{"compound": "B1 C1 Li1", "space_group": "P63/mmc", "system": "at 6 GPa", "method": "PBEsol", "volume per atom [Å³ per atom]": 7.2}
{"compound": "Mg1 Na2 O4 Si1", "space_group": "Pc", "method": "r2SCAN", "volume per atom [Å³ per atom]": 12.6, "lab value": "volume 12.65 Å³/atom (diffraction)"}
{"compound": "Cu1 Li1 O2", "space_group": "C2/m", "method": "HSEsol", "volume per atom [Å³ per atom]": 9.0}
{"compound": "Cl3 K1 Si1 Sr3", "space_group": "Pm-3m", "method": "r²SCAN+rVV10", "volume per atom [Å³ per atom]": 30.0}
{"compound": "hexagonal diamond Si", "space_group": "P63/mmc", "method": "SCC-DFTB (tight binding)", "volume per atom [Å³ per atom]": 20.4, "lab value": "Si (Fd-3m): volume 20.02 Å³/atom (diffraction)"}
{"compound": "zinc-blende ZnSe", "space_group": "F-43m", "method": "PET-OMat-S+D3(BJ) (machine-learned potential)", "volume per atom [Å³ per atom]": 22.7, "lab value": "volume 22.76 Å³/atom (diffraction)"}
{"compound": "Br1 O1 Yb1", "space_group": "P4/nmm", "method": "r²SCAN+rVV10", "volume per atom [Å³ per atom]": 19.5, "lab value": "volume 19.84 Å³/atom (diffraction)"}
{"compound": "rock-salt BaS", "space_group": "Fm-3m", "system": "at 6 GPa", "method": "PBEsol", "volume per atom [Å³ per atom]": 28.8, "lab value": "BaS (Fm-3m) at ambient pressure: volume 32.58 Å³/atom (diffraction)"}
{"compound": "Ba1 O6 Pa2", "space_group": "I4/mmm", "method": "r2SCAN", "volume per atom [Å³ per atom]": 14.5}
{"compound": "Au7 Co1 Cu2 O2 Pt1", "space_group": "P3m1", "method": "r²SCAN+rVV10", "volume per atom [Å³ per atom]": 14.3}
{"compound": "B2 Gd1 Rh3", "space_group": "P6/mmm", "method": "r2SCAN", "volume per atom [Å³ per atom]": 13.2, "lab value": "volume 13.11 Å³/atom (diffraction)"}
{"compound": "Mg1 Ni11", "space_group": "P-3m1", "method": "r2SCAN", "volume per atom [Å³ per atom]": 10.9}
{"compound": "N2 Si1 Zn1", "space_group": "R-3m", "system": "+1.6% biaxial strain in the (0001) plane", "method": "PBE", "volume per atom [Å³ per atom]": 9.0}
{"compound": "Ge1 K2 O6 U1", "space_group": "P42/m", "method": "r²SCAN+rVV10", "volume per atom [Å³ per atom]": 16.0}
{"compound": "RbGeCl2F", "space_group": "Cm", "method": "r²SCAN+rVV10", "volume per atom [Å³ per atom]": 27.5}
{"compound": "Ga1 Nd1 Ni1", "space_group": "Pnma", "system": "no spin", "method": "PBE", "volume per atom [Å³ per atom]": 19.4}